DFT results

At the GGA-PBEsol level, KZnSb (P63/mmc) shows a lowest optical phonon at the zone centre (negative if imaginary) of 35.13 cm⁻¹, a mean linear thermal expansion coefficient at 300 K of 22.61 10⁻⁶/K, a thermal expansion coefficient across the c axis at 300 K of 8.644 10⁻⁶/K, a thermal expansion coefficient along the c axis at 300 K of 50.53 10⁻⁶/K, a mean Grüneisen parameter at 300 K of 1.198 and a heat capacity at constant pressure at 300 K of 74.43 J/(mol K).
At the PET-OMAD-S (machine-learned potential) level, ilmenite-type MgGeO3 (R-3) shows a mean linear thermal expansion coefficient at 300 K of 7.378 10⁻⁶/K, a thermal expansion coefficient across the c axis at 300 K of 7.387 10⁻⁶/K, a thermal expansion coefficient along the c axis at 300 K of 7.358 10⁻⁶/K, a mean Grüneisen parameter at 300 K of 1.240, a heat capacity at constant pressure at 300 K of 90.75 J/(mol K) and an entropy at 298.15 K of 72.20 J/(mol K). In the lab, it shows a linear thermal expansion coefficient of 7.77 10⁻⁶/K (333 K, X-ray powder diffraction) and a linear thermal expansion coefficient of 6.84 10⁻⁶/K (in the basal plane, 315 K, X-ray powder diffraction). In the lab, MgGeO3 (phase not stated) shows a standard entropy of 70.5 J/(mol K) (298 K).
At the PBEsol, quasi-harmonic to first order, at constant pressure, with the electrons' part, if any level, Ca5Pd6Ge6 (Im-3m) shows a heat capacity at constant pressure at 300 K by PBEsol of 416 J/(mol K).
According to GGA-PBEsol, C40 chromium disilicide (CrSi2) has a lowest optical phonon at the zone centre (negative if imaginary) of 205.3 cm⁻¹, a mean linear thermal expansion coefficient at 300 K of 7.511 10⁻⁶/K, a thermal expansion coefficient across the c axis at 300 K of 8.124 10⁻⁶/K, a thermal expansion coefficient along the c axis at 300 K of 6.283 10⁻⁶/K, a mean Grüneisen parameter at 300 K of 1.646 and a heat capacity at constant pressure at 300 K of 61.38 J/(mol K). As measured, it has a linear thermal expansion coefficient of 13 10⁻⁶/K (hexagonal), a linear thermal expansion coefficient of 14.58 10⁻⁶/K (in the basal plane, 295 to 800 K, powder X-ray diffraction), a linear thermal expansion coefficient of 7.4 10⁻⁶/K (along c, 293 to 873 K), a Grüneisen parameter of 2 (295 K, approximate) and a heat capacity of 58.8 J/(mol K) (298 K).
At the PBEsol, quasi-harmonic to first order, at constant pressure, with the electrons' part, if any level, Ni4BeB4 (C2/m) shows a heat capacity at constant pressure at 300 K by PBEsol of 171.0 J/(mol K).
According to GGA-PBEsol, pyrite ferrous disulfide (FeS2) has a lowest optical phonon at the zone centre (negative if imaginary) of 222.4 cm⁻¹, a mean linear thermal expansion coefficient at 300 K of 7.223 10⁻⁶/K, a mean Grüneisen parameter at 300 K of 1.499, a heat capacity at constant pressure at 300 K of 60.78 J/(mol K) and an entropy at 298.15 K of 49.77 J/(mol K). In experiments on it, the linear thermal expansion coefficient is 9.08 10⁻⁶/K (pyrite, 313 K), the Grüneisen parameter is 1.47 (298 K, from measured expansion, compressibility, heat capacity), the heat capacity is 62.2 J/(mol K) (pyrite, 298 K) and the standard entropy is 53 J/(mol K) (β, cubic).
At the PBEsol, harmonic level, Zr3AsSe3 (P63/m) shows a ratio of the lowest phonon gap's upper edge to its lower (1 if there is no gap) by PBEsol of 1, a zero-point energy by PBEsol of 30.5 meV per atom and a vibrational entropy at 298 K by PBEsol of 233.8 J/(mol K).
According to PBEsol, quasi-harmonic to first order, at constant pressure, AlB2-type HfB2 (P6/mmm) has a heat capacity at constant pressure at 300 K by PBEsol of 48.9 J/(mol K). When it is measured, the heat capacity is 11.89 cal/(mol K) (293 K).
According to GGA-PBEsol, Ta2TiB6 (R-3m) has a mean linear thermal expansion coefficient at 300 K of 5.074 10⁻⁶/K, a mean Grüneisen parameter at 300 K of 1.546, a heat capacity at constant pressure at 300 K of 143.19 J/(mol K) and an entropy at 298.15 K of 115.74 J/(mol K).
According to GGA-PBEsol, RbLuS2 (R-3m) has an entropy at 298.15 K of 143.16 J/(mol K).
According to PBEsol, quasi-harmonic to first order, at constant pressure, with the electrons' part, if any, Pd3TlH (Pm-3m) has a heat capacity at constant pressure at 300 K by PBEsol of 119.0 J/(mol K).
According to r2SCAN, harmonic, Zr3Ni3Sb4 (I-43d) has a vibrational entropy at 298 K by r2SCAN of 342 J/(mol K), a lowest phonon among the waves that double the cell (negative if imaginary) by r2SCAN of 63 cm⁻¹, a highest phonon at Γ without the LO shift by r2SCAN of 273 cm⁻¹, a mean phonon frequency by r2SCAN of 158 cm⁻¹, a zero-point energy by r2SCAN of 29.4 meV per atom and a most imaginary phonon (negative, or 0 if there is none) by r2SCAN of 0 cm⁻¹.